{"formula": "ordered ZnSn₀.₅Si₀.₅N₂", "sg": "I-4", "xc": "DFT (r2SCAN)", "phonon cutoff frequency [cm^-1]": 882, "frequency of the highest longitudinal optical (LO) mode at the Γ point [cm^-1]": 882, "mean phonon frequency [cm^-1]": 428, "first-moment Debye temperature [K]": 820, "max. phononic bandgap width [cm^-1]": 95, "zero-point vibrational energy (ZPVE) [meV atom⁻¹]": 79.5}
{"formula": "Co₈RuIr", "sg": "P3m1", "xc": "DFT (PBEsol)", "net magnetic moment μ [μ_B/atom]": 1.20}
{"formula": "RbRhTe₂", "sg": "R-3m", "xc": "B1WC", "computed E_g [eV]": 1.21}
{"formula": "YZr₂Ir₃", "sg": "P4/mmm", "xc": "DFT (r2SCAN)", "magnitude of m_s(Ir) with SOC [Bohr magnetons]": 0.00, "total spin magnetization with SOC [μB per formula unit]": 0.00}
{"formula": "Ag (111) on a rhombohedral MoS₂ (0001) substrate", "xc": "r²SCAN+rVV10", "shortest nearest-neighbour distance across the interface [Å]": 2.81, "interface dipole Δ [eV]": 0.0188}
{"formula": "Ca₃Cr₃N₅", "sg": "P-1", "case": "at a temperature of 300 K", "xc": "DFT (r2SCAN)", "wavenumber below which vibrational modes carry 50% of the heat current [cm^-1]": 58, "wavenumber below which vibrational modes carry 90% of the heat current [cm^-1]": 186}
{"formula": "LaInSe₂", "sg": "Amm2", "xc": "DFT (r2SCAN)", "r²SCAN energy gap without spin-orbit interaction [eV]": 0.19}
{"formula": "ordered RbAlSn₀.₅Si₀.₅", "sg": "P4mm", "xc": "DFT (r2SCAN)", "EFG V_zz (Al) [×10²¹ V/m²]": -0.67, "quadrupole asymmetry parameter for aluminum": 0.59, "magnitude of C_Q(Al) [MHz]": 2.39, "frequency of the uppermost Al NQR line [MHz]": 0.676, "EFG V_zz (Sn) [×10²¹ V/m²]": -4.59, "quadrupole asymmetry parameter for tin": 0.00}
{"formula": "Ag9Cu", "sg": "P4/mmm", "xc": "PET-OMat-S (machine-learned potential)", "min. optical phonon freq. at Γ (imag. as negative) [cm^-1]": 31.69}
{"formula": "TiMnCoSi", "sg": "F-43m", "xc": "DFT (r2SCAN)", "energy above hull (E_hull) [meV atom⁻¹]": 65, "cohesive energy [eV/atom]": 4.87, "calculated density [g cm⁻³]": 6.89}
{"formula": "Ca₂PdZn₇", "sg": "P-4m2", "xc": "DFT (r2SCAN)", "magnitude of C_Q(Pd) [MHz]": 16.0, "frequency of the uppermost Pd NQR line [MHz]": 4.79}
{"formula": "TiPd₃", "sg": "P6₃/mmc", "xc": "DFT (r2SCAN)", "mean Ti Bader volume [Å^3]": 9.6, "mean Pd Bader volume [Å^3]": 16.5}
{"formula": "Li₂MgIr", "sg": "P-43m", "xc": "DFT (r2SCAN)", "nearest-neighbour Li–Li distance [Å]": 2.46, "NN Li–Ir separation [Å]": 2.64, "NN Mg–Ir separation [Å]": 2.67}
{"formula": "C₄H₈CaO₁₀P₂", "sg": "P2/c", "xc": "r²SCAN+rVV10", "electron mass parallel to the b-axis [m_e]": 13, "effective mass of electrons along the crystallographic c axis [m_e]": 20}
{"formula": "Ti₆Sb₂P", "sg": "P-62m", "xc": "DFT (r2SCAN)", "R at λ = 450 nm [%]": 45, "R at λ = 550 nm [%]": 48, "R at λ = 633 nm [%]": 59, "R at λ = 650 nm [%]": 61}
{"formula": "Ti₂NbFe", "sg": "P4/mmm", "xc": "DFT (r2SCAN)", "magnitude of C_Q(Nb) [MHz]": 9.85, "frequency of the uppermost Nb NQR line [MHz]": 1.64, "EFG V_zz (Fe) [×10²¹ V/m²]": -0.16, "quadrupole asymmetry parameter for iron": 0.00}
{"formula": "ScRh₃ (110) on a Sn₂S₃ (101) substrate", "xc": "r²SCAN+rVV10", "remark": "this method failed a lab check: work of separation", "work of separation [J m-2]": 2.55}
{"formula": "FeMoSbO₆", "sg": "P4₂nm", "xc": "hybrid DFT (HSE06)", "computed minimum direct energy gap [eV]": 1.33}
{"formula": "MgInGaF6", "sg": "P312", "xc": "DFT (r2SCAN)", "remark": "signs depend on the cell's orientation", "electronic EO coefficient r22^el [pm/V]": 0.03, "electronic EO coefficient r41^el [pm/V]": 0.00}
{"formula": "B2 ScZn", "sg": "Pm-3m", "xc": "DFT (r2SCAN)", "unscreened Drude plasma frequency ħω_p [eV]": 4.76, "lowest plasmon excitation energy [eV]": 13.42, "solar absorptivity of the opaque material [%]": 49, "visible light transmittance of a 10 nm film [%]": 29, "average interband contribution to Im(ε) in the 800–2500 nm range": 8.6}
{"formula": "Co7NiGe4", "sg": "C2/m", "xc": "optB88-vdW", "remark": "doubtful: it includes the strain energy of another functional's geometry", "formation energy [eV/atom]": -0.09}
{"formula": "LBO (LiB₃O₅)", "sg": "Pna2₁", "case": "at the r2SCAN geometry", "xc": "QSGW", "computed E_g [eV]": 11.60, "experiment": "optical gap = 8.0 eV (single crystal, absorption edge at 155 nm)"}
{"formula": "tetragonal CsPb₂Br₅", "sg": "I4/mcm", "xc": "r²SCAN+D4", "bulk modulus B [GPa]": 16, "experiment": "bulk modulus = 11.5 GPa (tetragonal layered, high-pressure diffraction)"}
{"formula": "V₂Al₅Ge₅", "sg": "Cmcm", "xc": "DFT (r2SCAN)", "plasma energy ħω_p [eV]": 2.60, "rms electron group velocity at E_F [×10⁵ m/s]": 3.79, "ρλ [×10⁻¹⁶ Ω m²]": 29.9, "minimum plasma energy ħω_p [eV]": 2.05, "maximum Drude plasma frequency [eV]": 3.07, "ρ_0λ along the best axis [×10⁻¹⁶ Ω m²]": 24.8}